| Crystal | Space group | System | Theory | Result | measured |
|---|---|---|---|---|---|
| monoclinic Y2NBr2Cl | C2/m | temperature: 600 K | r2SCAN+rVV10 | phonon frequency at which cumulative κ_lat reaches 50% of the total 49 cm-1; phonon frequency at which cumulative κ_lat reaches 90% of the total 168 cm-1 | - |
| tetragonal HfVRh4Zn2 | P4/mmm | - | DFT (r2SCAN) | V_zz(Hf) 0.51 ×10²¹ V/m²; η of the EFG at Hf 0.00; magnitude of the Hf quadrupole coupling constant 41.6 MHz; position of the highest-frequency peak in the hafnium NQR spectrum 8.91 MHz; V_zz(V) 0.41 ×10²¹ V/m²; η of the EFG at V 0.00 | - |
| tetragonal Co3Ga | I4/mmm | - | PET-OMat-S (machine-learned potential) | formation energy from the elements -0.08 eV per atom | - |
| cubic Mg6PdO8 | Fm-3m | free carriers (electrons) | HSE06 + SOC | thermopower at 900 K for a doping level of 1e+18 cm⁻³ -704 uV/K; thermopower at 900 K for a doping level of 1e+19 cm⁻³ -506 uV/K; thermopower at 900 K for a doping level of 1e+20 cm⁻³ -310 uV/K; thermopower at 900 K for a doping level of 1e+21 cm⁻³ -130 uV/K | - |
| HfWCr | Imma | - | DFT (r2SCAN) | volume-normalised absorption cross-section of a small spherical particle in water over 400–700 nm 10 μm²/μm³; volume-normalised absorption cross-section of a small spherical particle in water over 700–1350 nm 2.7 μm²/μm³ | - |
| hexagonal vanadium disilicide | - | - | AM05 | m_spin(V) 0.00 Bohr magnetons | - |
| tetragonal LiMnAs | P4/nmm | - | DFT (r2SCAN) | net magnetization 0.00 μ_B/atom | - |
| Rb3CuGe4 | Pmmn | - | hybrid DFT (HSE06) | calculated VBM–CBM gap 1.41 eV | - |
| beta-bismuth tantalate | - | germanium substitutional on bismuth (GeBi) (site 2 of 2), 1 out of 4 | hybrid DFT (HSE06) | calculated widest gap in the density of states around E_F 1.980 eV; calculated HOMO-LUMO gap 1.980 eV; total spin magnetic moment of the cell 1 Bohr magnetons; largest local magnetic moment (spin contribution) 0.204 Bohr magnetons | undoped BiTaO4 (P-1): band gap = 2.77 eV (powder, UV-visible diffuse reflectance) |
| monoclinic Bi7O5F11 | C2 | with r2SCAN cell and atomic positions | G0W0 from HSE06 | calculated direct band gap 6.45 eV | band gap = 4.05 eV (UV-vis diffuse reflectance) |
| film of tetragonal Ba2ZrO4(001) on tetragonal SnO2(110) | - | - | r2SCAN+rVV10 with HSE06 band edges | valence band lineup (Ba2ZrO4 measured from SnO2) 1.87 eV; conduction band lineup (Ba2ZrO4 measured from SnO2) 3.62 eV | - |
| orthorhombic CaNi2(O2)(PO4)2 | Fddd | - | r2SCAN+U | formation energy from the elements -2.03 eV per atom | - |